compound & space group & lab value & method & result \\
\hline
BaBiF6 & R-3m & - & hybrid DFT (HSE06) & magnitude of the largest Bi magnetic moment within atomic spheres 0.15 Bohr magnetons; magnitude of the largest F magnetic moment within atomic spheres 0.12 Bohr magnetons \\
Cs$_{2}$GaVF$_{6}$ & #166 & - & hybrid DFT (HSE06) & magnitude of the largest V magnetic moment within atomic spheres 1.56 Bohr magnetons \\
Sr$_{2}$La$_{2}$CuTi$_{3}$O$_{12}$ & #123 & - & hybrid DFT (HSE06) & magnitude of the largest Cu magnetic moment within atomic spheres 0.67 Bohr magnetons \\
Cr(BF4)2 & C2/m & - & hybrid DFT (HSE06) & magnitude of the largest Cr magnetic moment within atomic spheres 3.17 Bohr magnetons \\
Sr$_{3}$Cu$_{3}$(PO$_{4}$)$_{4}$ & #15 & - & hybrid DFT (HSE06) & magnitude of the largest Cu magnetic moment within atomic spheres 0.78 Bohr magnetons \\
CoZrSbO$_{6}$ & #102 & - & hybrid DFT (HSE06) & magnitude of the largest Co magnetic moment within atomic spheres 3.15 Bohr magnetons; magnitude of the largest O magnetic moment within atomic spheres 0.11 Bohr magnetons \\
vacancy-ordered double perovskite Cs$_{2}$NbCl$_{6}$ & - & - & hybrid DFT (HSE06) & magnitude of the largest Nb magnetic moment within atomic spheres 0.64 Bohr magnetons \\
RbCu$_{3}$F$_{6}$ & #5 & - & hybrid DFT (HSE06) & magnitude of the largest Cu magnetic moment within atomic spheres 0.60 Bohr magnetons \\
MnGe$_{2}$Br$_{6}$ & #12 & - & hybrid DFT (HSE06) & magnitude of the largest Mn magnetic moment within atomic spheres 4.56 Bohr magnetons \\
Fr$_{2}$AgF$_{4}$ & #64 & - & hybrid DFT (HSE06) & magnitude of the largest Ag magnetic moment within atomic spheres 0.60 Bohr magnetons; magnitude of the largest F magnetic moment within atomic spheres 0.10 Bohr magnetons \\
Pb$_{3}$V$_{4}$O$_{3}$F$_{19}$ & #9 & - & hybrid DFT (HSE06) & magnitude of the largest V magnetic moment within atomic spheres 0.77 Bohr magnetons \\
ferric phosphate & #61 & FePO4 (Pnma): ordered moment 4.15 μB (for Fe, at 2 K, by neutron diffraction, on a powder) & hybrid DFT (HSE06) & magnitude of the largest Fe magnetic moment within atomic spheres 3.89 Bohr magnetons; magnitude of the largest O magnetic moment within atomic spheres 0.11 Bohr magnetons \\
Rb$_{7}$GdFe$_{6}$O$_{2}$(PO$_{4}$)$_{8}$ & #2 & - & hybrid DFT (HSE06) & magnitude of the largest Gd magnetic moment within atomic spheres 6.86 Bohr magnetons; magnitude of the largest Fe magnetic moment within atomic spheres 4.03 Bohr magnetons; magnitude of the largest O magnetic moment within atomic spheres 0.10 Bohr magnetons \\
Na3Sc3MoO8 & C2/m & - & hybrid DFT (HSE06) & magnitude of the largest Mo magnetic moment within atomic spheres 1.08 Bohr magnetons \\
Li2YUF8 & I-4 & - & hybrid DFT (HSE06) & magnitude of the largest U magnetic moment within atomic spheres 2.53 Bohr magnetons \\
CuNi$_{4}$S$_{8}$ & #216 & - & hybrid DFT (HSE06) & magnitude of the largest Ni magnetic moment within atomic spheres 0.61 Bohr magnetons; magnitude of the largest S magnetic moment within atomic spheres 0.16 Bohr magnetons \\
C14H8Cu2N14 & P21/c & - & hybrid DFT (HSE06) & magnitude of the largest Cu magnetic moment within atomic spheres 0.77 Bohr magnetons \\
RbTlWCl$_{6}$ & #163 & - & hybrid DFT (HSE06) & magnitude of the largest W magnetic moment within atomic spheres 1.22 Bohr magnetons \\
K$_{2}$NaCu$_{2}$Br$_{6}$ & #12 & - & hybrid DFT (HSE06) & magnitude of the largest Cu magnetic moment within atomic spheres 0.29 Bohr magnetons \\
TlBiCoF$_{6}$ & #143 & - & hybrid DFT (HSE06) & magnitude of the largest Co magnetic moment within atomic spheres 2.65 Bohr magnetons \\
La$_{2}$CuFeO$_{6}$ & #12 & - & hybrid DFT (HSE06) & magnitude of the largest Fe magnetic moment within atomic spheres 3.86 Bohr magnetons; magnitude of the largest Cu magnetic moment within atomic spheres 1.00 Bohr magnetons \\
EuMn(CO3)2 & R-3 & - & hybrid DFT (HSE06) & magnitude of the largest Eu magnetic moment within atomic spheres 6.81 Bohr magnetons; magnitude of the largest Mn magnetic moment within atomic spheres 4.30 Bohr magnetons \\
Ca13Nb3Si8O36 & P1 & - & hybrid DFT (HSE06) & magnitude of the largest Nb magnetic moment within atomic spheres 0.42 Bohr magnetons \\
HgMnCl6 & R-3m & - & hybrid DFT (HSE06) & magnitude of the largest Mn magnetic moment within atomic spheres 3.22 Bohr magnetons \\